Calculated properties

DFT (r2SCAN) gives ordered IrIn₀.₂Al₀.₈ [P4/mmm, #123] a volume of 14.1 Å³ per atom.
DFT (r2SCAN) predicts that NbLiN₂ [I4̄2d, #122] has a volume of 13.1 Å³ per atom.
r²SCAN+rVV10 predicts that NpAg₂Na₂Te₄ [C2/m, #12] has a volume of 28.5 Å³ per atom.
HSE06+D3 predicts that SrI2 [P-3m1] has a volume of 42.9 Å³ per atom. As measured, SrI2 (Pbca) has a volume of 41.45 Å³/atom (diffraction).